Simulation summary

[r2SCAN+rVV10] C8H8O4Zn [P-1, triclinic]: stiffness matrix element C24 = -1.6 GPa, stiffness matrix element C25 = -0.3 GPa, stiffness matrix element C26 = 6.4 GPa, stiffness matrix element C34 = 0.3 GPa, stiffness matrix element C35 = -2.8 GPa, stiffness matrix element C36 = -0.2 GPa
[GGA-PBEsol] AlNi2Cu5 [C2/m, monoclinic], pressurized to 5 GPa: average DOS within approximately ±0.2 eV of the Fermi level = 0.389 states/eV per atom
[r2SCAN+rVV10] ZnIn2SnAs4 [I-42m, tetragonal], neutral vacant In site, In-rich (remark: ends as As on In's site beside a vacancy of As): unrelaxed E_form = 4.12 eV
[r²SCAN] Sc3Ru2Tl [P4/mmm, tetragonal], at the lattice parameters of Sc3Ru2Al: frequency of the lowest Γ-point optical mode (negative values denote imaginary frequencies) = 77.09 cm⁻¹
[r²SCAN] AgRu(PO4)2 [C2/m, monoclinic], absolute temperature 300 K: lattice heat conductivity = 3.0 W/(m K), κ_lat without phonon-isotope scattering = 3.0 W/(m K), lattice thermal conductivity of a polycrystal with 100 nm grains = 2.6 W/(m K), phonon thermal diffusivity = 1.3 mm²/s, volumetric specific heat at constant volume = 2.22 MJ/(m³ K), heat-capacity-weighted phonon–phonon linewidth in per cent of frequency = 2.9
[PET-MAD-S 1.6 (machine-learned potential)] CdSnSSe [R-3m, rhombohedral], at the lattice parameters of PbSnSSe: frequency of the lowest Γ-point optical mode (negative values denote imaginary frequencies) = -82.90 cm⁻¹
[r2SCAN+rVV10+SOC] HfWSe4 [P-3m1, trigonal]: average volume per atom = 23 A^3/atom
[r2SCAN+U] FeVO4 [Cmcm]: rigidity modulus = 56.5 GPa, Young's modulus = 143 GPa, Poisson ratio (ν) = 0.26, ρ_calc = 3.96 g cm⁻³, K = 94.8 GPa, universal elastic anisotropy index = 0.35; vs lab value: FeVO4 (phase not stated): density = 3.65 g/cm³ (crystalline phase); FeVO4 (P2/c): bulk modulus = 174 GPa (high-pressure powder XRD)
[r²SCAN] Sc2Au2Zn [P4/mbm, tetragonal]: σ_abs/V for a small spherical nanoparticle in water at λ = 400–700 nm = 22 μm²/μm³, σ_abs/V for a small spherical nanoparticle in water at λ = 700–1350 nm = 5.5 μm²/μm³
[EAM (force field)] Ti5Co6Cu [Immm, orthorhombic], -1.5% uniaxial strain parallel to [001] (remark: doubtful: it relaxed to a cell whose proportions differ from the given one's by over 8%): average volume per atom = 14 A^3/atom
[r2SCAN+rVV10] Pnma BiCuS2(100)/C2/c bismuth tetratitanate (100): work of separation per unit area = 0.53 J/m^2, shortest distance across the interface = 2.19 Å, interface dipole Δ = 0.06 eV
[r2SCAN with HSE06 band edges] Mg2GaSbN4 [Pmn2_1, orthorhombic], Si-for-Sb substitution (remark: further charges may be stable): free-to-bound emission linewidth at 300 K (electron capture in charge state 0) = 0.49 eV
[Boltzmann equation in r2SCAN] Y2CrSbO7 [Imma, orthorhombic]: off-diagonal share of κ_lat at 300 K with the r2SCAN meta-GGA = 14.49 %, average frequency-normalised phonon broadening at 300 K at the r2SCAN level = 3.6 %
[HSE] amorphous HfO2, interstitial F, mean over sites, Fermi level at the valence band's top, against F2 molecules (remark: this method failed its lab check; a learned potential made the glass): ΔHf of the defect, charge state 0 = -0.87 eV, ΔHf of the defect, charge state -1 = 0.10 eV
[r²SCAN] Pd5Hg [Cm, monoclinic]: rigidity modulus = 43 GPa, Young's modulus = 120 GPa
[r²SCAN] SbGaO3 [Pnma, orthorhombic]: strong-absorption onset (α = 10 μm⁻¹) = 3.078 eV, R(589 nm) = 20.77 %, index of refraction at 589 nm = 2.675, extinction coefficient k at 589 nm = 0.000, index of refraction at 193 nm = 2.356, extinction coefficient k at 193 nm = 1.649